According to Boltzmann equation in PET-OMat, on a structure that the potential relaxed and DFT didn't, Ba3Sr2Co2N4 (Pccn) (temperature: 300) has a κC/(κP + κC) at 300 K (phonon BTE, ML potential) of 21.72 %, a relative contribution of four-phonon processes to the scattering of heat-carrying modes at 300 K, from the Boltzmann transport equation with a machine-learned potential of 15.4 %, a Λ at κ_cum/κL = 0.5 (MLP-based phonon BTE, 300 K) of 25.8 nm, a MLIP lattice thermal conductivity in the a direction at 300 K from the phonon BTE of 1.14 W m-1 K-1, a phononic thermal conductivity κph parallel to the crystallographic b axis at 300 K from the BTE with a machine learning potential (MLP) of 1.12 W m-1 K-1 and a κL,c(300 K) from MLIP + phonon BTE of 1.30 W m-1 K-1.

At the Boltzmann equation in PET-MAD, on a structure that the potential relaxed and DFT didn't level, zinc germanium nitride (Pna2_1) (temperature: 300) shows a κC/(κP + κC) at 300 K (phonon BTE, ML potential) of 0.40 %, a relative contribution of four-phonon processes to the scattering of heat-carrying modes at 300 K, from the Boltzmann transport equation with a machine-learned potential of 4.0 %, a Λ at κ_cum/κL = 0.5 (MLP-based phonon BTE, 300 K) of 446.5 nm, a MLIP lattice thermal conductivity in the a direction at 300 K from the phonon BTE of 66.22 W m-1 K-1, a phononic thermal conductivity κph parallel to the crystallographic b axis at 300 K from the BTE with a machine learning potential (MLP) of 62.62 W m-1 K-1 and a κL,c(300 K) from MLIP + phonon BTE of 70.71 W m-1 K-1.

At the Boltzmann equation in PET-MAD, on a structure that the potential relaxed and DFT didn't level, K2CuO2 (Immm) (temperature: 300) shows a κC/(κP + κC) at 300 K (phonon BTE, ML potential) of 8.22 %, a relative contribution of four-phonon processes to the scattering of heat-carrying modes at 300 K, from the Boltzmann transport equation with a machine-learned potential of 17.2 %, a Λ at κ_cum/κL = 0.5 (MLP-based phonon BTE, 300 K) of 4.7 nm, a MLIP lattice thermal conductivity in the a direction at 300 K from the phonon BTE of 1.49 W m-1 K-1, a phononic thermal conductivity κph parallel to the crystallographic b axis at 300 K from the BTE with a machine learning potential (MLP) of 2.69 W m-1 K-1 and a κL,c(300 K) from MLIP + phonon BTE of 6.42 W m-1 K-1.

At the Boltzmann equation in PET-MAD, on a structure that the potential relaxed and DFT didn't level, SnAlCuNiHf2 (Pmm2) (temperature: 300) shows a κC/(κP + κC) at 300 K (phonon BTE, ML potential) of 0.59 %, a relative contribution of four-phonon processes to the scattering of heat-carrying modes at 300 K, from the Boltzmann transport equation with a machine-learned potential of 4.8 %, a Λ at κ_cum/κL = 0.5 (MLP-based phonon BTE, 300 K) of 96.8 nm, a MLIP lattice thermal conductivity in the a direction at 300 K from the phonon BTE of 9.94 W m-1 K-1, a phononic thermal conductivity κph parallel to the crystallographic b axis at 300 K from the BTE with a machine learning potential (MLP) of 9.75 W m-1 K-1 and a κL,c(300 K) from MLIP + phonon BTE of 8.58 W m-1 K-1.

According to Boltzmann equation in PET-OMat, on a structure that the potential relaxed and DFT didn't, NiSnO3 (R-3) (temperature: 300) has a κC/(κP + κC) at 300 K (phonon BTE, ML potential) of 2.25 %, a relative contribution of four-phonon processes to the scattering of heat-carrying modes at 300 K, from the Boltzmann transport equation with a machine-learned potential of 4.1 %, a Λ at κ_cum/κL = 0.5 (MLP-based phonon BTE, 300 K) of 71.7 nm, a MLIP lattice thermal conductivity in the a direction at 300 K from the phonon BTE of 10.83 W m-1 K-1, a phononic thermal conductivity κph parallel to the crystallographic b axis at 300 K from the BTE with a machine learning potential (MLP) of 10.83 W m-1 K-1 and a κL,c(300 K) from MLIP + phonon BTE of 11.25 W m-1 K-1.

Experiment gives Si3N4 (P63) a thermal conductivity of 69 W/(m K) (in the basal plane, 300 K, thermoreflectance microscopy). Experiment gives Si3N4 (β, P63/m) a thermal conductivity of 180 W/(m K) (single crystal, along c, single grain within a sintered ceramic, thermoreflectance microscopy). According to Boltzmann equation in PET-MAD, on a structure that the potential relaxed and DFT didn't, Si3N4 (P63/m) (temperature: 300, grain: 20) has a κC/(κP + κC) at 300 K (phonon BTE, ML potential) of 0.16 %, a relative contribution of four-phonon processes to the scattering of heat-carrying modes at 300 K, from the Boltzmann transport equation with a machine-learned potential of 2.6 %, a Λ at κ_cum/κL = 0.5 (MLP-based phonon BTE, 300 K) of 221.0 nm, a MLIP lattice thermal conductivity in the a direction at 300 K from the phonon BTE of 110.88 W m-1 K-1, a phononic thermal conductivity κph parallel to the crystallographic b axis at 300 K from the BTE with a machine learning potential (MLP) of 110.88 W m-1 K-1 and a κL,c(300 K) from MLIP + phonon BTE of 273.37 W m-1 K-1.